Computed values

We ran PET-OMat-S+D3(BJ) (machine-learned potential) on chalcopyrite zinc tin nitride and found that its average lattice thermal conductivity at room temperature is 45.55 W/(m·K), its basal-plane (⊥ c) lattice thermal conductivity at room temperature is 44.29 W/(m·K), its lattice thermal conductivity in the c direction at room temperature is 48.07 W/(m·K) and its orientation-averaged phonon thermal conductivity at room temperature for isotopically pure material is 52.51 W/(m·K).

When strontium orthogermanate (Sr<sub>2</sub>GeO<sub>4</sub>) (space group I4/mmm) ((001)-plane biaxial strain: +1%) is calculated with PET-MAD-S 1.6 (machine-learned potential), the average lattice thermal conductivity at room temperature is 8.127 W/(m·K), the basal-plane (⊥ c) lattice thermal conductivity at room temperature is 8.586 W/(m·K), the lattice thermal conductivity in the c direction at room temperature is 7.208 W/(m·K) and the orientation-averaged phonon thermal conductivity at room temperature for isotopically pure material is 8.171 W/(m·K).

When magnesium carbonate (MgCO<sub>3</sub>) (space group P321) is calculated with PET-MAD-S 1.6 (machine-learned potential), the average lattice thermal conductivity at room temperature is 8.736 W/(m·K), the basal-plane (⊥ c) lattice thermal conductivity at room temperature is 9.280 W/(m·K), the lattice thermal conductivity in the c direction at room temperature is 7.647 W/(m·K) and the orientation-averaged phonon thermal conductivity at room temperature for isotopically pure material is 8.824 W/(m·K). Experiment gives MgCO3 (R-3c) a thermal conductivity of 7.32 W/(m K) (polycrystal, 99% dense, 308 K, steady state). Experiment gives MgCO3 (magnesite, R-3c) a thermal conductivity of 5.83 W/(m K) (polycrystal, 298 K, average over crystal orientations) and a thermal conductivity of 5.83 W/(m K) (polycrystal, 298 K).

We ran PET-MAD-S 1.6 (machine-learned potential) on the yttrium niobium vanadium oxide Y<sub>2</sub>NbVO<sub>8</sub> (space group I-4) and found that its average lattice thermal conductivity at room temperature is 4.143 W/(m·K), its basal-plane (⊥ c) lattice thermal conductivity at room temperature is 4.856 W/(m·K), its lattice thermal conductivity in the c direction at room temperature is 2.717 W/(m·K) and its orientation-averaged phonon thermal conductivity at room temperature for isotopically pure material is 4.144 W/(m·K).